{"formula": "BaPdCuP2", "sg": "I-4m2, #119", "xc": "r2SCAN meta-GGA", "ε2^inter(3 eV)": 8.5, "ε2^inter(5 eV)": 8.2}
{"formula": "iron(II) diphosphate", "sg": "P21/c, #14", "xc": "r²SCAN+U shifted to the HSE06 gap", "n(589 nm) at 22° from the a axis": 1.74, "589 nm refractive index for polarization 30° off the c-axis": 1.75, "real part of the refractive index for E ∥ b at 589 nm": 1.76}
{"formula": "dolomite CaMg(CO3)2", "sg": "R-3", "case": "Li on Mg's site", "xc": "HSE06 hybrid DFT", "remark": "further charges may be stable", "charge-state transition level (0/−1) referenced to the VBM [eV]": 0.76, "charge-state transition level (0/−1) under the CBM [eV]": 6.45}
{"formula": "bismuth selenide iodide", "sg": "Pnma, #62", "xc": "DFT-LDA", "mean atomic volume [Å3/atom]": 30.5, "experiment": "volume = 32.34 Å³/atom (293 K, diffraction)"}
{"formula": "Ti6C2N", "sg": "P42/mnm", "xc": "r2SCAN meta-GGA", "superconducting gap Δ [meV]": 0.048, "superconducting London penetration depth [nm]": 62, "ξ [nm]": 1100, "Sommerfeld constant γ including the electron-phonon factor (1 + λ) [mJ/(K² mol of formula units)]": 16, "N(EF) for both spins [per eV per atom]": 0.56, "intraband plasma frequency Ωp [eV]": 3.7}
{"formula": "ZnBe13S15", "sg": "Cm, #8", "xc": "r2SCAN meta-GGA", "ρ [g/cm³]": 2.56, "atomization energy per atom [eV atom⁻¹]": 4.38}
{"formula": "Na4ZnNp3N8", "sg": "R-3m", "xc": "r2SCAN meta-GGA", "mean atomic volume [Å3/atom]": 13.8}
{"formula": "Cs2KBi", "sg": "P63/mmc, #194", "xc": "r²SCAN+rVV10", "electron effective mass in the ab plane [m_e]": 0.18, "electron mass parallel to the c-axis [m_e]": 0.16}
{"formula": "Pu2N2F", "sg": "C2/m, #12", "xc": "r2SCAN meta-GGA", "absolute difference between majority- and minority-spin VBM energies [eV]": 1.32, "energy separation between the spin-up and spin-down conduction band minima [eV]": 1.12}
{"formula": "BiNpCl2F6", "sg": "Pmmn, #59", "xc": "r²SCAN+rVV10", "formation energy [eV atom⁻¹]": -2.78}
{"formula": "YTaC2", "sg": "R-3m", "xc": "r2SCAN meta-GGA", "ρ [g/cm³]": 9.27, "formation energy with respect to competing phases [meV per atom]": -13, "atomization energy per atom [eV atom⁻¹]": 7.46, "density of states at the Fermi level [per eV per atom]": 0.14}
{"formula": "PdPt2Bi2", "sg": "R-3m, #166", "xc": "r2SCAN meta-GGA", "width of the photon-energy range with hyperbolic dispersion [eV]": 0.00, "average interband dielectric loss factor ε″ over the 800–2500 nm band": 40}
{"formula": "Cs2SrIrO6", "sg": "Fm-3m, #225", "xc": "r2SCAN meta-GGA", "saturation magnetic polarisation Js [T]": 0.061, "spin polarisation at the Fermi level [%]": 72}
{"formula": "Bi3ScO6", "sg": "R-3, #148", "case": "Sc_{i} defect, under the most favorable growth conditions for the defect", "xc": "r²SCAN with HSE06 band edges", "remark": "further charges may be stable", "energy of formation for net charge +3 with the electron chemical potential at the VBM [eV]": -2.70, "energy of formation for net charge +2 with the electron chemical potential at the VBM [eV]": -0.25, "energy of formation for net charge +1 with the electron chemical potential at the VBM [eV]": 1.70}
{"formula": "ZrPt4S7Se3", "sg": "P3m1, #156", "case": "+1.6% biaxial (0001) strain at constant perpendicular cell length", "xc": "HSE06 hybrid DFT", "calculated energy gap [eV]": 0.31}
{"formula": "Ag2MgSiTe4 (001)", "sg": "I-42m, #121", "case": "outermost layer a half layer of Ag, subsurface 2 Te, from the bulk band edges", "xc": "HSE06 hybrid DFT", "surface EA [eV]": 3.69}